[HSE] Rb2KMg3H9 in R-3m: theoretical band gap = 3.93 eV
[GW (G0W0@r2SCAN)] CsLaHgBr6 (cesium lanthanum mercury bromide) in P312, at a pressure of 1 GPa: theoretical band gap = 4.09 eV
[r²SCAN] Ti13Mn5Cu6O4 (titanium manganese copper oxide) in C2/m: theoretical band gap = 0.00 eV
[HSE] TlMnCrCl6 (thallium manganese chromium chloride) in P312: theoretical band gap = 2.74 eV
[HSE] MgScZr in P4/nmm, (100) surface, 8.0 Å film: theoretical band gap = 0.00 eV
[HSE] Co2S3 in R-3c: theoretical band gap = 0.77 eV
[GGA-PBE] Cs4Ge(P2Se6)2 in Pca2_1 (remark: it relaxed far from the starting structure): theoretical band gap = 1.49 eV [experimental value: Cs4Ge(P2Se6)2 (orthorhombic): band gap = 2.0 eV]
[HSE06+D3] Bi2STeI2 in P3m1: theoretical band gap = 1.62 eV
[r2SCAN+rVV10] MnGeSe3 in R-3: theoretical band gap = 0.00 eV
[BEEF-vdW] Ti2WCo3AlGe2 in Pm: theoretical band gap = 0.00 eV
[r2SCAN+U] KPb2MoF8 (potassium lead molybdenum fluoride) in P2/m: theoretical band gap = 3.55 eV
[HSE] ordered In0.5Al0.5Sb in P-4m2, at a pressure of 1 GPa: theoretical band gap = 1.34 eV
[TASK] K2TlBr3 (potassium thallium bromide) in Immm, (010) slab, 16.3 Å slab: theoretical band gap = 5.50 eV
[SOGGA11-X] AtIBr2 in Cmc2_1, at a pressure of 2 GPa: theoretical band gap = 2.43 eV
[HSE] molybdenum monoarsenide (MoAs) in P-6m2, (11-20) slab, 5.0 Å slab: theoretical band gap = 0.00 eV
[r²SCAN] LiBiIn4S8 in R3m: theoretical band gap = 0.37 eV
[HSE] SrGaPaO5 (strontium gallium protactinium oxide) in C2/c: theoretical band gap = 5.38 eV
[G0W0@r2SCAN, plus r2SCAN's shift by spin-orbit coupling] CsInCl3 (cesium indium chloride) in I4/m, geometry: r2SCAN-rVV10: theoretical band gap = 3.56 eV [experimental value: optical gap = 2.9 eV (charge-ordered distorted double perovskite, 300 K, optical absorbance in diamond anvil cell)]
[HSE] BaSrTiNbO6 in F-43m, constrained to the BaSrZrNbO6 lattice: theoretical band gap = 0.00 eV
[MS1] Zn2HfO4 (zinc hafnium oxide) in Pbam: theoretical band gap = 3.04 eV
[B1WC] Mg3SeTe2 in Cm: theoretical band gap = 2.96 eV
[HSE] NaLi2In3Rh4F24 in R-3: theoretical band gap = 3.62 eV
[HSE] SrAu2GeSe2S2 in C2: theoretical band gap = 1.45 eV
[AM05] α-CW2 in P-3m1: theoretical band gap = 0.00 eV [experimental value: CW2 (orthorhombic, Pbcn): band gap = 0 eV (metallic, no gap)]
[HSEsol] chalcopyrite silver aluminum ditelluride, (100)-plane biaxial strain: +1.5%: theoretical band gap = 1.93 eV [experimental value: unstrained AgAlTe2 (I-42d): band gap = 2.3 eV]
[HSE] TaNiSe5 (tantalum nickel selenide) in Cmcm: theoretical band gap = 0.00 eV
[HSE03] intermetallic TiCrNiAl in F-43m (remark: doubtful: the gap is so narrow that the bands may be crossed or inverted): theoretical band gap = 0.06 eV
[HSE] FrK2Cu3P2 in R-3m: theoretical band gap = 1.93 eV
[DD-r2SCANH with spin-orbit coupling] Ra4Ba2Hf5TiO18 in C2/m: theoretical band gap = 4.91 eV
[HSE] Ca2PbUO6 (calcium lead uranium oxide) in R3: theoretical band gap = 3.13 eV
[HSE] NaYb(CO3)2 in Pmc21: theoretical band gap = 3.25 eV
[r2SCAN+SOC] intermetallic Hf2Sn in I4/mmm, under biaxial strain of +3% in the (001) plane, other dimensions fixed: theoretical band gap = 0.00 eV